DFT results

[r²SCAN] Mg7Ga5Sn in Imm2, #44, Mössbauer signal from 119Sn nuclei: Sn IS vs. CaSnO3 or SnO2 = 2.73 mm/s, Sn Mössbauer ΔE_Q = -0.47 mm/s, main component V_zz of the EFG tensor at Sn = 5.64 ×10²¹ V/m², Sn quadrupolar asymmetry parameter η_Q = 0.08
[r2SCAN + SOC] MgAl2Te2Se2 in C2, electrons: thermoelectric power at 600 K and a carrier density of 1e+18 cm⁻³ = -456 μV/K, thermoelectric power at 600 K and a carrier density of 1e+19 cm⁻³ = -263 μV/K, thermoelectric power at 600 K and a carrier density of 1e+20 cm⁻³ = -110 μV/K
[r²SCAN] MgBe2H6 in Ibam, #72: energy above the ground-state hull = 22 meV/atom, atomisation energy per atom = 2.72 eV/atom, theoretical density = 0.93 g/cc
[r²SCAN] alpha-trigermanium tetranitride: vibrational free energy at 50 K = 89 meV/atom, vibrational free energy at 100 K = 88 meV/atom, vibrational free energy at 200 K = 81 meV/atom, vibrational free energy at 298 K = 69 meV/atom, vibrational free energy at 600 K = 0.0 meV/atom, vibrational free energy at 1000 K = -144 meV/atom
[r2SCAN+U] MnSc2TeO8 in Cmmm, #65: energy above the ground-state hull = 66 meV/atom, theoretical density = 4.92 g/cc, ΔH_f (incl. SOC) = -2.483 eV/atom
[r²SCAN] Sr3Al2WO9 in P-3m1: energy above the ground-state hull = 0.0 meV/atom, atomisation energy per atom = 6.22 eV/atom, theoretical density = 6.28 g/cc, ΔH_f (incl. SOC) = -3.138 eV/atom
[r²SCAN] ZrBi in P213: cell volume per atom = 24.6 Å^3/atom; vs experiment: ZrBi (Cmcm): volume = 24.80 Å³/atom (293 K, diffraction)
[r2SCAN+rVV10] strontium oxide (100) [Fm-3m]/copper gallium sulfide (101) [I-42d], fit 2: work of separation (WoS) = 0.580 J/m^2, shortest interatomic distance across the interface = 1.89 Å, potential step due to the interface dipole = -1.69 eV